Calculated properties

Q: What does BLYP give for cubic BN (under biaxial strain of +2% in the (001) plane, other dimensions fixed)?
A: The calculated electronic band gap is 4.5 eV.
When unstrained BN (zincblende, F-43m) is measured, the band gap is 6.4 eV (300 K, indirect).

Q: What does GGA-PBEsol give for GeSiO4 (space group Cmmm) (+3% uniaxial strain along [010], other dimensions held)?
A: The calculated electronic band gap is 2.3 eV.

Q: What does r²SCAN give for Al4YbLa (space group F-43m, cubic)?
A: The calculated electronic band gap is 0.0 eV.

Q: What does GW (G0W0@LDA) give for antifluorite K2S (uniaxial strain ∥ [111]: +3%)?
A: The calculated electronic band gap is 4.1 eV.

Task: estimate the GGA-PBE result for Pb2AuYBa2 (space group P-4m2, tetragonal).
Answer: calculated electronic band gap 0.0 eV

Q: What does GW (G0W0@PBE) give for zinc-blende AlP (space group F-43m) (-0.5% biaxial strain in the (001) plane)?
A: The calculated electronic band gap is 2.3 eV.
Experimentally, unstrained AlP (F-43m) has a band gap of 2.45 eV (300 K, indirect).

Q: What does HSE give for ordered AlP0.5As0.5 (space group P3m1, trigonal) (ε_biax = +1.2% in the (11-20) plane)?
A: The calculated electronic band gap is 2.3 eV.

Task: estimate the HSE06@PBE result for zinc-blende AlAs (space group F-43m) (+0.5% uniaxial strain along [111]).
Answer: calculated electronic band gap 2.1 eV
In the lab, unstrained AlAs (F-43m) shows a band gap of 2.16 eV.